DFT results

SrGeSeO6 (P312); r2SCAN; compression modulus: 121 GPa
strontium nickel phosphide (SrNi4P2) (Cmmm); r2SCAN; density of states at the Fermi energy: 0.80 per eV per atom
intermetallic Cr3Rh7 (C2/m); Meep, on r2SCAN; WGP extinction ratio at 365 nm: 35.7 dB; WGP transmittance at 365 nm: 72 %
yttrium bismuth selenide (Y2BiSe) (R-3m); r2SCAN+rVV10; C11: 123 GPa; C12: 34.3 GPa; C13: 54.3 GPa; C33: 110 GPa; C44: 61.6 GPa; C14: 22.4 GPa
thallium vanadium selenide (Tl3VSe4) (I-43m); r2SCAN; NLO coefficient d_powder: 20.7 pm/V; largest nonlinear optical coefficient d with fundamental and second harmonic polarised in the same direction: 28.3 pm/V; refractive index (RI): 2.931; Miller's delta: 0.047 pm/V
rubidium lithium vanadium fluoride (Rb2LiVF6) (Fm-3m); HSE06; max. abs. magnetic moment per V atom (within atomic spheres): 1.55 Bohr magnetons
Ba3GeO (Pm-3m); r2SCAN; theoretical VBM–CBM gap: 0.00 eV [lab value: Ba3GeO (Pnma): optical gap = 0.58 eV (at an unstated temperature, by diffuse reflectance, on a polycrystal)]
Fe2CoNiPd4P4 (I-42m); rSCAN; electronic density of states near the Fermi level (within about 0.4 eV): 0.369 states/eV per atom
intermetallic NaBa2Ag2 (P4/mbm); r2SCAN; luminous transmittance of a 10 nm thick film: 54 %; width of the energy range where the principal components of Re ε differ in sign: 0.00 eV; interband ε_2 averaged over 800–2500 nm: 27
BeZn5SSe5 (Pm); PBEsol; frequency of the lowest Γ-point optical mode (negative values denote imaginary frequencies): 49.41 1/cm; mean electronic dielectric constant ε_∞: 6.959; long-wavelength refractive index n_∞ averaged over polarisation directions: 2.638
Sr5Te4S (I4/mmm); r2SCAN + SOC; intrinsic a-axis conductivity normalised by the relaxation time τ at 900 K: 8.2e-05 ×10¹⁸ per Ω m s; intrinsic electrical conductivity in the c direction divided by the relaxation time at 900 K: 4.2e-05 ×10¹⁸ per Ω m s
CoAuSn4 (P4/mmm); r2SCAN; cell length a: 4.479 Å; c lattice constant: 6.623 Å; crystallographic density D_x: 9.133 g/cm3; average nearest-neighbor distance: 2.733 Å; shortest nearest-neighbor distance: 2.706 Å
Zn3P2(001) [P42/nmc] grown on La2O2Te(102) [I4/mmm], fit 2; r2SCAN+rVV10; separation work: 0.660 J m-2; closest atomic contact across the interface: 1.98 Å; interfacial dipole: 2.05 eV
BiAsO3 (Pc); r2SCAN+D4; frequency of the lowest Γ-point optical mode: 25 1/cm; max. Gamma-point phonon frequency (incl. LO/TO splitting): 751 1/cm; lowest principal value of static ε_r: 10.32
iron gallium silicide (FeGa2Si) (P63/mmc); HISS; atomic volume: 12.9 Å3/atom
Zr2In3 (P4/m); r2SCAN; atomic volume: 22.2 Å3/atom